First-principles data

Formula, Space group, System, observed, Theory, Result
FePd8In2, Immm, -, -, r2SCAN, energy above hull 91 meV/atom; cohesive energy 4.16 eV/atom; states at Fermi level 0.57 per eV per atom; unenhanced Sommerfeld coefficient 14.7 mJ/(mol K²); density 10.51 g/cm³
Tl3Au2Br7, I4/mmm, -, -, r2SCAN+rVV10, energy above hull 44 meV/atom; cohesive energy 2.64 eV/atom; states at Fermi level 0.12 per eV per atom; unenhanced Sommerfeld coefficient 3.5 mJ/(mol K²); density 7.04 g/cm³; formation energy with spin-orbit coupling -0.497 eV/atom
Ca3Fe4Ge4, I-43m, -, -, r2SCAN, energy above hull 99 meV/atom; cohesive energy 4.02 eV/atom; states at Fermi level 0.68 per eV per atom; unenhanced Sommerfeld coefficient 17.6 mJ/(mol K²); density 5.04 g/cm³
crednerite CuMnO2, -, -, -, "harmonic phonons (r2SCAN+U, with PBEsol+U's Born charges)", ratio of the lowest phonon gap's upper edge to its lower (1 if there is no gap) by r2SCAN+U 1; zero-point energy by r2SCAN+U 63.0 meV per atom; vibrational entropy at 298 K by r2SCAN+U 86.4 J/(mol K); harmonic heat capacity at 298 K by r2SCAN+U 77.6 J/(mol K)
PdNi3, C2/m, "(010)-oriented surface, 5.2 Å film", -, PBEsol+DMFT, electronic heat capacity coefficient γ 143.84 mJ/(mol K²)
AuBi2, Fm-3m, -, -, r2SCAN+rVV10, energy above hull 34 meV/atom; cohesive energy 2.94 eV/atom; states at Fermi level 0.27 per eV per atom; unenhanced Sommerfeld coefficient 1.92 mJ/(mol K²); density 11.97 g/cm³; formation energy with spin-orbit coupling 0.083 eV/atom
Y3SbO7, Cmcm, -, -, r2SCAN, isochoric heat capacity (50 K) 31 J/(mol K); isochoric heat capacity (100 K) 88 J/(mol K); isochoric heat capacity (200 K) 170 J/(mol K); isochoric heat capacity (298 K) 213 J/(mol K); isochoric heat capacity (600 K) 255 J/(mol K); isochoric heat capacity (1000 K) 267 J/(mol K)
Rh3InSnSe2, R-3m, -, -, r2SCAN, vibrational entropy (50 K) 37.1 J/(mol K); vibrational entropy (100 K) 102.9 J/(mol K); vibrational entropy (200 K) 200.2 J/(mol K); vibrational entropy (298 K) 264.6 J/(mol K); vibrational entropy (600 K) 383.6 J/(mol K); vibrational entropy (1000 K) 471.8 J/(mol K)
ε-Fe5Al8, -, -, -, r2SCAN, energy above hull 43 meV/atom; cohesive energy 4.21 eV/atom; states at Fermi level 0.39 per eV per atom; unenhanced Sommerfeld coefficient 12.0 mJ/(mol K²); density 4.81 g/cm³
CuMg4O5, I4/mmm, -, -, r2SCAN+U, energy above hull 42 meV/atom; states at Fermi level 0.06 per eV per atom; unenhanced Sommerfeld coefficient 1.4 mJ/(mol K²); density 4.28 g/cm³
La2ZnNiO6, R-3, -, -, "r2SCAN+U, harmonic", ratio of the lowest phonon gap's upper edge to its lower (1 if there is no gap) by r2SCAN+U 1.03; zero-point energy by r2SCAN+U 59.0 meV per atom; vibrational entropy at 298 K by r2SCAN+U 217 J/(mol K)
HfZrO, P21/c, -, -, r2SCAN, energy above hull 23 meV/atom; cohesive energy 6.90 eV/atom; states at Fermi level 0.28 per eV per atom; unenhanced Sommerfeld coefficient 1.95 mJ/(mol K²); density 10.16 g/cm³; formation energy with spin-orbit coupling -1.934 eV/atom
Ir2Co, I4/mmm, "(110)-oriented surface, 9.4 Å film", -, PBEsol+DMFT, electronic heat capacity coefficient γ 21.162 mJ/(mol K²)
Ti2W3, R-3m, "(0001)-oriented surface, 9.1 Å film", -, PBEsol+DMFT, electronic heat capacity coefficient γ 18.465 mJ/(mol K²)
BiPd3O6, Cmmm, -, -, r2SCAN, energy above hull 35 meV/atom; cohesive energy 3.87 eV/atom; states at Fermi level 0.24 per eV per atom; unenhanced Sommerfeld coefficient 5.6 mJ/(mol K²); density 8.37 g/cm³; formation energy with spin-orbit coupling -0.665 eV/atom
α-sodium orthophosphate (Na3PO4), -, -, "heat capacity = 153.47 J/(mol K) (tetragonal, 298 K)", r2SCAN, isochoric heat capacity (50 K) 27.2 J/(mol K); isochoric heat capacity (100 K) 75.2 J/(mol K); isochoric heat capacity (200 K) 123.2 J/(mol K); isochoric heat capacity (298 K) 148.0 J/(mol K); isochoric heat capacity (600 K) 180.0 J/(mol K); isochoric heat capacity (1000 K) 191.2 J/(mol K)
PdCrSe4, C2/m, -, -, r2SCAN+rVV10, energy above hull 34 meV/atom; cohesive energy 3.64 eV/atom; states at Fermi level 0.40 per eV per atom; unenhanced Sommerfeld coefficient 5.64 mJ/(mol K²); density 6.46 g/cm³
La6NiAs2, P-62m, -, -, r2SCAN+rVV10, energy above hull 52 meV/atom; cohesive energy 4.88 eV/atom; states at Fermi level 0.95 per eV per atom; unenhanced Sommerfeld coefficient 20.16 mJ/(mol K²); density 6.99 g/cm³
Ni9Ga2Ge, P-3m1, -, -, PBEsol+DMFT, electronic heat capacity coefficient γ 58.01 mJ/(mol K²)
1T-TiTe2, P-3m1, -, -, PBEsol+DMFT, electronic heat capacity coefficient γ 3.930 mJ/(mol K²)
MgCu6Al2, C2/c, -, -, r2SCAN, energy above hull 76 meV/atom; cohesive energy 3.72 eV/atom; states at Fermi level 0.25 per eV per atom; unenhanced Sommerfeld coefficient 5.40 mJ/(mol K²); density 6.60 g/cm³
TaAl, P-6m2, -, TaAl (phase not stated): linear thermal expansion coefficient = 11.43 10⁻⁶/K, LDA, lowest optical phonon at the zone centre (negative if imaginary) 173.7 cm⁻¹; mean linear thermal expansion coefficient at 300 K 6.754 10⁻⁶/K; thermal expansion coefficient across the c axis at 300 K 7.110 10⁻⁶/K; thermal expansion coefficient along the c axis at 300 K 6.041 10⁻⁶/K; mean Grüneisen parameter at 300 K 1.469; heat capacity at constant pressure at 300 K 46.92 J/(mol K)
LaRuSi3, I4mm, -, "Sommerfeld coefficient = 6.5 mJ/(mol K²) (at a low temperature, by relaxation calorimetry, on a polycrystal)", r2SCAN with the coupling to phonons, "Sommerfeld coefficient γ in r2SCAN, with any correction for spin-orbit coupling 6.74 mJ/(mol K²)"
Ti2AgC, R-3m, -, -, r2SCAN, energy above hull 53 meV/atom; cohesive energy 5.49 eV/atom; states at Fermi level 0.66 per eV per atom; unenhanced Sommerfeld coefficient 6.24 mJ/(mol K²); density 6.33 g/cm³
Ti5Co4Pt, P4/mmm, -, -, PBEsol+DMFT, electronic heat capacity coefficient γ 45.38 mJ/(mol K²)
antifluorite sodium monosulfide (Na2S), Fm-3m, -, "heat capacity = 20.299 cal/(mol K) (298 K), standard entropy = 97.1 J/(mol K) (298 K)", PET-OMAD-S (machine-learned potential), mean linear thermal expansion coefficient at 300 K 32.09 10⁻⁶/K; mean Grüneisen parameter at 300 K 1.606; heat capacity at constant pressure at 300 K 73.98 J/(mol K); entropy at 298.15 K 97.56 J/(mol K)
Fe2VGe, Fm-3m, -, -, r2SCAN, energy above hull 62 meV/atom; cohesive energy 4.61 eV/atom; states at Fermi level 0.34 per eV per atom; unenhanced Sommerfeld coefficient 3.20 mJ/(mol K²); density 8.22 g/cm³
wurtzite aluminium arsenide (AlAs), -, -, "AlAs (F-43m): linear thermal expansion coefficient = 4.28 10⁻⁶/K (300 K, handbook value), Grüneisen parameter = 0.66 (high-temperature value, thermal expansion), heat capacity = 46 J/(mol K) (single crystal); AlAs (cubic, F-43m): standard entropy = 60.2 J/(mol K) (298 K)", PET-OMAD-S (machine-learned potential), mean linear thermal expansion coefficient at 300 K 2.561 10⁻⁶/K; mean Grüneisen parameter at 300 K 0.330; heat capacity at constant pressure at 300 K 44.36 J/(mol K); entropy at 298.15 K 57.00 J/(mol K)
Sr12Au6N, R-3, -, -, r2SCAN, energy above hull 39 meV/atom; cohesive energy 3.09 eV/atom; states at Fermi level 0.52 per eV per atom; unenhanced Sommerfeld coefficient 23.2 mJ/(mol K²); density 5.57 g/cm³; formation energy with spin-orbit coupling -0.623 eV/atom
Sr2CuAsP, Pmmn, -, -, r2SCAN+rVV10, energy above hull 69 meV/atom; cohesive energy 3.95 eV/atom; states at Fermi level 0.30 per eV per atom; unenhanced Sommerfeld coefficient 3.55 mJ/(mol K²); density 4.58 g/cm³
cobalt disulphide (CoS2), Pa-3, -, "Sommerfeld coefficient = 21.6 mJ/(mol K²) (single crystal), density = 4.8213 g/cm³ (cattierite, X-ray density)", r2SCAN, energy above hull 0.0 meV/atom; cohesive energy 4.01 eV/atom; states at Fermi level 0.32 per eV per atom; unenhanced Sommerfeld coefficient 2.25 mJ/(mol K²); density 4.84 g/cm³
DyNi4Cd, F-43m, -, -, r2SCAN, isochoric heat capacity (50 K) 40.8 J/(mol K); isochoric heat capacity (100 K) 96.6 J/(mol K); isochoric heat capacity (200 K) 132.6 J/(mol K); isochoric heat capacity (298 K) 141.6 J/(mol K); isochoric heat capacity (600 K) 147.6 J/(mol K); isochoric heat capacity (1000 K) 148.8 J/(mol K)